{"formula": "Na₂Sn(C₂O₄)₂", "sg": "C2/c, #15", "case": "electrons as charge carriers", "xc": "r2SCAN+SOC", "peak τ-scaled power factor σS²/τ at 300 K [×10¹⁰ W/(m K² s)]": 7.1, "peak τ-scaled power factor σS²/τ at 600 K [×10¹⁰ W/(m K² s)]": 9.1, "peak τ-scaled power factor σS²/τ at 900 K [×10¹⁰ W/(m K² s)]": 9.1}
{"formula": "Sr3Ga2O5Cl2", "sg": "P212121", "xc": "r2SCAN meta-GGA", "atomic volume [Å^3/atom]": 18, "experiment": "Sr3Ga2O5Cl2 (P21): volume 18.25 Å³/atom (diffraction)"}
{"formula": "Ba₃RhBi", "sg": "Pm3̄m, #221", "xc": "r2SCAN+rVV10", "ωp [eV]": 1.98, "Fermi velocity vF (rms) [×10⁵ m/s]": 5.47, "ρλ [×10⁻¹⁶ Ω m²]": 70.1}
{"formula": "Th₂N₂S", "sg": "P3̄m1, #164", "case": "positive charge carriers (holes)", "xc": "r2SCAN+SOC", "thermoelectric power (TEP) at 600 K with doping of 1e+18 per cubic centimetre [μV K⁻¹]": 700, "thermoelectric power (TEP) at 600 K with doping of 1e+19 per cubic centimetre [μV K⁻¹]": 502, "thermoelectric power (TEP) at 600 K with doping of 1e+20 per cubic centimetre [μV K⁻¹]": 303, "thermoelectric power (TEP) at 600 K with doping of 1e+21 per cubic centimetre [μV K⁻¹]": 110}
{"formula": "Ag2HgSnS2Se2", "sg": "Fmm2", "case": "+2.4% biaxial strain in the (001) plane, other dimensions held", "xc": "r2SCAN meta-GGA", "mean NN distance [Å]": 2.545, "minimum distance from Hg to its nearest neighbors [Å]": 2.679, "longest Hg–X distance (X = first-shell neighbor) [Å]": 2.712}
{"formula": "IrBi₂", "sg": "P2₁/c, #14", "xc": "r2SCAN+SOC", "remark": "The undoped crystal's own electrons and holes change the coefficient by 10 μV/K or more up to 10²⁰ per cm³ at 300 K, up to 10²⁰ at 600 K and up to 10²¹ at 900 K, and the second set's often at heavier doping and lower temperature too. Those values, of which some even have their sign reversed, hang on the overlap, and on giving electrons and holes the same relaxation time. HSE06 gives these bands a gap of 0.07 eV", "undoped electrical conductivity normalised by relaxation time τ (third principal axis, 300 K) [×10¹⁸ per Ω m s]": 1.6, "undoped electrical conductivity normalised by relaxation time τ (third principal axis, 600 K) [×10¹⁸ per Ω m s]": 3.3, "undoped electrical conductivity normalised by relaxation time τ (third principal axis, 900 K) [×10¹⁸ per Ω m s]": 6.7}
{"formula": "Ti₄Nb₄Rh", "sg": "I4/mmm, #139", "case": "Ta at the Nb position, 1 in 12", "xc": "HSE06 hybrid DFT", "density of states within about 0.4 eV of the Fermi energy [states/eV per atom]": 1.028}
{"formula": "double perovskite Ba₂DySbO₆", "case": "W at the Sb position", "xc": "r2SCAN with HSE06 band edges", "remark": "further charges may be stable; 4f levels left out", "(0/−) defect level above the top of the valence band [eV]": 4.50}
{"formula": "KCd₁₃", "sg": "Fm3̄c, #226", "xc": "r2SCAN meta-GGA", "bulk modulus K [GPa]": 50}
{"formula": "Fe2P-type dimanganese phosphide", "sg": "P6̄2m, #189", "xc": "r2SCAN meta-GGA", "interband imaginary permittivity ε″ at 0.5 eV": 64, "interband imaginary permittivity ε″ at 0.75 eV": 50, "interband imaginary permittivity ε″ at 1 eV": 26, "interband imaginary permittivity ε″ at 1.25 eV": 28, "interband imaginary permittivity ε″ at 1.5 eV": 27, "interband imaginary permittivity ε″ at 2 eV": 20}
{"formula": "Hf₄Co₃Al₁₆", "sg": "P4/mmm, #123", "xc": "r2SCAN meta-GGA", "real part ε1 of the complex permittivity for 633 nm light": 0.11, "imaginary permittivity ε″ at 633 nm": 23}
{"formula": "CaNiC₂", "sg": "Amm2, #38", "xc": "HSE03", "remark": "doubtful", "theoretical electronic band gap [eV]": 0.4}
{"formula": "Ca₃UO₆ (tricalcium uranate)", "sg": "P2₁/c, #14", "xc": "r2SCAN meta-GGA", "single-crystal elastic constant C11 [GPa]": 189, "single-crystal elastic constant C12 [GPa]": 77.7, "single-crystal elastic constant C13 [GPa]": 73.7, "single-crystal elastic constant C22 [GPa]": 221, "single-crystal elastic constant C23 [GPa]": 75.2, "single-crystal elastic constant C33 [GPa]": 160}
{"formula": "Al₇BN₈", "sg": "Cm, #8", "case": "interstitial C atom", "xc": "DD-RSH-CAM", "(−/2−) defect level above the top of the valence band [eV]": 4.42, "(−/2−) defect level below the bottom of the conduction band [eV]": 1.54}
{"formula": "Cu3PO4", "sg": "P-43m", "xc": "DFT (PBEsol)", "density of states within about 0.2 eV of the Fermi energy [states/eV per atom]": 0.256}
{"formula": "Zn2InPN4", "sg": "Pmn21", "xc": "HISS", "theoretical electronic band gap [eV]": 3.6}
{"formula": "SrAg₂SiS₄", "sg": "I222, #23", "case": "N at the S position", "xc": "DD-RSH-CAM", "(0/−) defect level above the top of the valence band [eV]": 0.04, "(0/−) defect level below the bottom of the conduction band [eV]": 2.22}
{"formula": "Zr₂Sn₃S₁₀", "sg": "P3̄m1, #164", "xc": "HSE06+D3(BJ)", "atomic volume [Å^3/atom]": 22}
{"formula": "Hg3ZnSe2Te2", "sg": "Pmm2", "xc": "PET-OMat-S (machine-learned potential)", "atomic volume [Å^3/atom]": 32}
{"formula": "cubic BaZrO₃ (100) with a cubic PbS (100) overlayer, coincidence cell 3", "xc": "r2SCAN+rVV10", "interface separation energy [J/m²]": 0.654, "shortest interfacial contact distance [Å]": 2.63, "interface dipole potential [eV]": 0.459}
{"formula": "Hf2S", "sg": "P63/mmc", "xc": "WC", "density of states within about 0.4 eV of the Fermi energy [states/eV per atom]": 0.465}
{"formula": "AuZrTe₂", "sg": "Amm2, #38", "xc": "r2SCAN+rVV10", "reflectivity at 450 nm [%]": 42, "reflectivity at 550 nm [%]": 40, "reflectivity at 633 nm [%]": 43, "reflectivity at 650 nm [%]": 45}
{"formula": "cubic BP (111)A with a SiC (111)B [F4̄3m] overlayer, coincidence cell 3", "xc": "r2SCAN+rVV10", "remark": "not checked against measurements", "valence-band offset (film minus the substrate) [eV]": -1.83, "conduction-band offset (film minus the substrate) [eV]": -1.52}
{"formula": "Co₂PdTe₆", "sg": "P3̄1m, #162", "xc": "r2SCAN+rVV10", "Fermi-level density of states g(EF) in the presence of SOC [per eV per atom]": 0.44}